* WMoIrPt (No. 25): DFT-LDA DOS within ~0.2 eV of EF 0.510 states/eV per atom, mean Fermi speed 5.305 10⁵ m/s
* Al₃N₂As (No. 156), with the lattice vectors of Al₃N₂P: GGA-PBE DOS within ~0.2 eV of EF 0.183 states/eV per atom
* hexagonal magnesium diboride, +1.6% strain along [0001], no Poisson relaxation: vdW-DF-cx DOS within ~0.2 eV of EF 0.239 states/eV per atom, mean Fermi speed 8.222 10⁵ m/s, E_strained − E_unstrained 2.369 meV atom⁻¹, uniaxial stress σ (positive in tension) 4.343 GPa
* A15 Mo₃Ga, with the lattice vectors of Mo₃Al: GGA-PBEsol DOS within ~0.2 eV of EF 0.451 states/eV per atom
* NiCuAl₂ (No. 160): TPSS DOS within ~0.2 eV of EF 0.452 states/eV per atom
* Ni₃Cu₃Si₂ (No. 166): GGA-PBE DOS within ~0.2 eV of EF 0.412 states/eV per atom
* AlB2-type scandium diboride, [112̄0]–[0001] shear strain: +1.5%: GGA-PBEsol DOS within ~0.2 eV of EF 0.307 states/eV per atom, mean Fermi speed 6.067 10⁵ m/s, free-carrier plasma energy averaged over all directions 5.659 eV, direction-averaged ρλ 9.736 10⁻¹⁶ Ω m², E_strained − E_unstrained 1.332 meV atom⁻¹, shear stress component 2.921 GPa
* B2 CuPd (Pm-3m): GGA-PBE (remark: doubtful) DOS within ~0.2 eV of EF 0.686 states/eV per atom
* γ-TiAl (P4/mmm), +3% biaxial strain in the (001) plane, other dimensions held: r2SCAN meta-GGA DOS within ~0.2 eV of EF 0.843 states/eV per atom, mean Fermi speed 3.931 10⁵ m/s, free-carrier plasma energy averaged over all directions 4.813 eV, Drude ħω_p (ab-plane component) 4.998 eV, c-axis Drude plasma frequency 4.421 eV, direction-averaged ρλ 9.367 10⁻¹⁶ Ω m²
* dysprosium oxide telluride (Dy₂O₂Te) (No. 139), biaxially strained by +1.5% in the (001) plane, cell otherwise fixed: GGA-PBE DOS within ~0.2 eV of EF 2.615 states/eV per atom, spin polarisation in the vicinity of the Fermi level -94.03 %, maximum local spin moment 4.730 Bohr magnetons, E_strained − E_unstrained 4.938 meV atom⁻¹, avg. in-plane stress (+ = tension) 2.714 GPa
* VMoN₂ (No. 44): GGA-PBEsol DOS within ~0.2 eV of EF 0.464 states/eV per atom, mean Fermi speed 4.105 10⁵ m/s, polycrystalline shear modulus in the Voigt-Reuss-Hill approximation 245.2 GPa, aggregate Young's modulus Y (VRH) 603.0 GPa, free-carrier plasma energy averaged over all directions 4.991 eV, direction-averaged ρλ 8.734 10⁻¹⁶ Ω m²
* TaWN2 (Pmn21), (100) surface, 7.6 Å film: WC DOS within ~0.2 eV of EF 0.395 states/eV per atom
* SnGe (Pmma), +1.6% uniaxial strain along [100]: LAK DOS within ~0.2 eV of EF 0.065 states/eV per atom, E_strained − E_unstrained 1.914 meV atom⁻¹, uniaxial stress σ (positive in tension) 1.213 GPa
* ZrAu₂In (No. 225), with the lattice vectors of ZrCu₂In: LDA (VWN)+SOC DOS within ~0.2 eV of EF 0.308 states/eV per atom
* MoC (P63/mmc), on the lattice of MoN: PBEsol+SOC DOS within ~0.2 eV of EF 0.333 states/eV per atom
* TaTi₂C₃ (No. 164), with the lattice vectors of ZrTi₂C₃: GGA-PBE DOS within ~0.2 eV of EF 0.266 states/eV per atom
* AgAuSn (No. 139): GGA-PBEsol DOS within ~0.2 eV of EF 0.348 states/eV per atom, polycrystalline shear modulus in the Voigt-Reuss-Hill approximation 25.00 GPa, aggregate Young's modulus Y (VRH) 69.20 GPa, stiffness matrix element C11 118.2 GPa, stiffness matrix element C12 94.46 GPa, stiffness matrix element C13 84.88 GPa
* rock-salt lanthanum monoantimonide (No. 225): GGA-PBEsol DOS within ~0.2 eV of EF 0.156 states/eV per atom, mean Fermi speed 5.184 10⁵ m/s, polycrystalline shear modulus in the Voigt-Reuss-Hill approximation 31.06 GPa, aggregate Young's modulus Y (VRH) 78.94 GPa, stiffness matrix element C11 144.1 GPa, stiffness matrix element C12 14.01 GPa
* C54-titanium disilicide: GGA-PBEsol DOS within ~0.2 eV of EF 0.364 states/eV per atom, free-carrier plasma energy averaged over all directions 5.157 eV, direction-averaged ρλ 12.12 10⁻¹⁶ Ω m²; vs measured: plasma energy 4.2 eV (Drude fit to optical constants)
* Li5Cd2 (R-3m): DFT-LDA DOS within ~0.2 eV of EF 0.419 states/eV per atom
* orthorhombic TiNiSi, (001) facet, slab thickness = 14.1 Å: DFT-LDA DOS within ~0.2 eV of EF 0.691 states/eV per atom
* PdTe2 (P-3m1), +2.4% biaxial strain in the (0001) plane: GGA-PBE DOS within ~0.2 eV of EF 0.506 states/eV per atom, mean Fermi speed 6.079 10⁵ m/s, E_strained − E_unstrained 9.745 meV atom⁻¹, avg. in-plane stress (+ = tension) 2.444 GPa
* Ta₃VC₂ (No. 156): RPBE DOS within ~0.2 eV of EF 0.331 states/eV per atom
* WSiC₂ (No. 115): GGA-PBEsol DOS within ~0.2 eV of EF 0.470 states/eV per atom
* CGe₂Si₂ (No. 160), 1 GPa: GGA-PBE DOS within ~0.2 eV of EF 0.144 states/eV per atom
* rock-salt lanthanum monosulphide, (001) in-plane biaxial strain of -1%: optB88-vdW DOS within ~0.2 eV of EF 0.487 states/eV per atom, mean Fermi speed 8.281 10⁵ m/s, E_strained − E_unstrained 3.621 meV atom⁻¹, avg. in-plane stress (+ = tension) -2.358 GPa
* Al₂Cu (No. 164): r2SCAN meta-GGA DOS within ~0.2 eV of EF 0.249 states/eV per atom, mean Fermi speed 9.779 10⁵ m/s
* sodium titanium disulfide (NaTiS₂) (No. 166): DFT-LDA DOS within ~0.2 eV of EF 0.602 states/eV per atom, mean Fermi speed 3.184 10⁵ m/s
* CrPI, 2D form, untwisted bilayer, P facing a hollow of the other layer: rev-vdW-DF2 DOS within ~0.2 eV of EF 0.612 states/eV per atom, spin polarisation in the vicinity of the Fermi level 98.91 %, maximum local spin moment 2.381 Bohr magnetons, bilayer E_bind per unit area 0.448 J/m2
* α-titanous chloride (No. 148): WC DOS within ~0.2 eV of EF 0.661 states/eV per atom, spin polarisation in the vicinity of the Fermi level 99.91 %, maximum local spin moment 0.800 Bohr magnetons
* A15 V₃Co: LDA (VWN) DOS within ~0.2 eV of EF 0.817 states/eV per atom
* MoCu₂Al (No. 216): DFT-LDA DOS within ~0.2 eV of EF 1.132 states/eV per atom, mean Fermi speed 2.006 10⁵ m/s, maximum local spin moment 0.000 Bohr magnetons